DFT results

21R-carborundum (R3m), at 8 GPa by r2SCAN → average volume per atom 10.0 Å3/atom; vs measured: SiC (P3m1) at ambient pressure: volume 10.35 Å³/atom (diffraction)
Mg2Ir3Zn (P63/mmc) by r2SCAN → density of states at the Fermi level 0.64 per eV per atom
Na₂HgNiF₆ (P2₁/c) by r2SCAN+U → E_above_hull 24 meV atom⁻¹, calculated density 5.39 g/cm³, formation energy with SOC -2.356 eV per atom
ScMn₇Fe₅ (Cm) by r2SCAN → mean Bader charge on scandium atoms 1.57 e, mean Bader charge on manganese atoms 0.10 e, mean Bader charge on iron atoms -0.46 e
Y₂MgZn₁₆ (R3m) by r2SCAN → unscreened intraband plasma energy 4.26 eV, minimum unscreened ħω_p over polarizations 4.16 eV, energy of the lowest plasmon mode 12.59 eV, solar energy absorption of an opaque layer 34 %, visible light transmittance of a 10 nm film 12 %, hyperbolic window width 0.00 eV
CdP2 (I4122) by r2SCAN → number of electrons in occupied 4d states per Cd atom 10, barycentre of the filled part of the Cd 4d band referenced to the valence band edge E_v -8.60 eV, number of electrons in occupied 3p states per P atom 3.8, barycentre of the filled part of the P 3p band referenced to the valence band edge E_v -3.40 eV
zinc oxysulphate (P2₁/m), point defect V_{O}, site 2e at 0.98 0.25 0.51 by DD-RSH-CAM (remark: further charges may be stable) → (0/2+) thermodynamic transition level above the valence band edge 3.81 eV, (0/2+) thermodynamic transition level below the conduction band edge 4.54 eV
C₉H₁₀HoNO₉ (P1̄) by r2SCAN+rVV10 shifted to the HSE06 gap → n(0) 1.71, optical permittivity ε_opt 2.91, index of refraction n for 589 nm light 1.75, long-wavelength Δn 0.248, birefringence value (Δn) at λ = 589 nm 0.293, ν_d 21
VRh (Cmmm) by r2SCAN → Re ε_r at 633 nm wavelength 7.2, imaginary part of the dielectric constant at a wavelength of 633 nm 40
Y₃Pd₂Ge₄ (C2/m) by r2SCAN → free-carrier plasma frequency 3.09 eV, root-mean-square Fermi velocity 4.81 ×10⁵ m/s, product of resistivity and mean free path 25.8 ×10⁻¹⁶ Ω m², minimum plasma energy ħω_p 2.01 eV, highest plasma frequency ω_p in any direction 3.72 eV, figure of merit ρλ along the optimal transport axis 18.7 ×10⁻¹⁶ Ω m²
Zr₂Ni₄AlSb (P3̄m1) by r2SCAN → density of states at the Fermi level 0.55 per eV per atom
rock-salt lanthanum monoselenide by r2SCAN → energy below which phonons contribute half of the electrical resistivity at 77 K 9.9 meV
Ni₁₂Ga₃As (P4/mmm) by r2SCAN → formation energy -0.25 eV per atom
ZnCoF₄ (C2/c) by r2SCAN+U → distance between the nearest zinc and fluorine atoms 1.96 angstrom, distance between the nearest cobalt and fluorine atoms 2.01 angstrom
monolayer WSi2N4 on Cr(110) by r2SCAN+rVV10 → energy per unit area to separate the interface into unrelaxed slabs 0.929 J m-2, out-of-plane spacing between the 2D layer and the electrode 2.20 angstrom, WF of the contact 5.06 eV, change in vacuum level upon adsorption of the 2D material -1.75 eV
K3ZnB5O10 (P21/c) by r2SCAN → formation energy -2.45 eV per atom
Li₃TaSeS₃ (R3m) by r2SCAN+rVV10 → VB1–VB2 splitting 0.00 eV
K₂As₂Se₃S (P1) by r2SCAN+rVV10 → VB1–VB2 splitting 0.17 eV
Tm₂OS₂ (P2₁/c), at 600 K by r2SCAN → a-axis lattice thermal conductivity of a single 100 nm grain 1.4 W/(m·K), single-grain lattice thermal conductivity κ_l (b axis, 100 nm grain) 1.8 W/(m·K), c-axis κ_ph within one 100 nm crystallite 1.6 W/(m·K)
Ca₂RhIr₃Ga₄ (P4̄m2) by r2SCAN → free-carrier plasma frequency 3.81 eV, root-mean-square Fermi velocity 5.67 ×10⁵ m/s, product of resistivity and mean free path 19.8 ×10⁻¹⁶ Ω m², minimum plasma energy ħω_p 2.62 eV, highest plasma frequency ω_p in any direction 4.28 eV, figure of merit ρλ along the optimal transport axis 15.8 ×10⁻¹⁶ Ω m²
HfZr₄ (Immm), +2% biaxial strain in the (010) plane, other dimensions held by r2SCAN → calculated energy band gap 0.00 eV
Al4TiO8 (C2/m), N on O's site, site 4i at 0.44 0 0.08, in the growth that favours it most by r2SCAN with HSE06 band edges (remark: further charges may be stable) → E_form at the VBM (q = 0) 2.45 eV, E_form at the VBM (q = -1) 4.50 eV
Ca₂BiSb₂ (Immm), +2.4% biaxial strain in the (100) plane, other dimensions held by PBEsol → density of states within about 0.2 eV of the Fermi energy 0.439 states/eV per atom, energy difference ΔE with respect to the unstrained lattice 9.840 meV atom⁻¹, mean in-plane stress (negative in compression) 2.093 GPa
lithiotantite (LiTa₃O₈), holes in the valence band by HSE06+SOC → Seebeck coefficient at 300 K and a carrier concentration of 1e+18 cm⁻³ 644 μV K⁻¹, Seebeck coefficient at 300 K and a carrier concentration of 1e+19 cm⁻³ 446 μV K⁻¹, Seebeck coefficient at 300 K and a carrier concentration of 1e+20 cm⁻³ 252 μV K⁻¹
Er2Fe2Si2C (C2/m) by r2SCAN → stiffness coefficient c44 76.8 GPa, stiffness coefficient c55 90.0 GPa, stiffness coefficient c66 110 GPa, stiffness coefficient c15 -18.0 GPa, stiffness coefficient c25 -2.9 GPa, stiffness coefficient c35 20.3 GPa
BaAg₂ (P6/mmm) by r2SCAN → Ba 5d projected DOS at the Fermi level (states/eV per Ba atom) 0.47, Ag 4d projected DOS at the Fermi level (states/eV per Ag atom) 0.019
MnAgAl2 (P4/mmm), (110) surface, 9.8 Å film by r2SCAN → maximum site-projected spin moment 3.813 μ_B
Ca₃AgSn₁₂ (P4/mmm) by r2SCAN → formation energy -0.19 eV per atom
RbTbIn₂I₆ (R3) by r2SCAN+rVV10 → average volume per atom 45.9 Å3/atom
FeNi₃Ge₄ (R3), double counting: fixed, bands: r2scan, kelvin: 600 by r2SCAN+DMFT at 600 K with a fixed double counting → magnetic-ion contribution to the states at the poorer edge of the DMFT gap (0 if there is no gap or a wide band sets it) 0.00 %
Ag₂GaAlSe₄ (I4̄), point defect Ga_{Al}, in the growth that favours it most by r2SCAN+rVV10 with HSE06 band edges → E_form at the VBM (q = 0) 0.01 eV
Sr2PtCuIn4 (Amm2) by r2SCAN → stiffness coefficient c44 26.7 GPa, stiffness coefficient c55 25.7 GPa, stiffness coefficient c66 51.7 GPa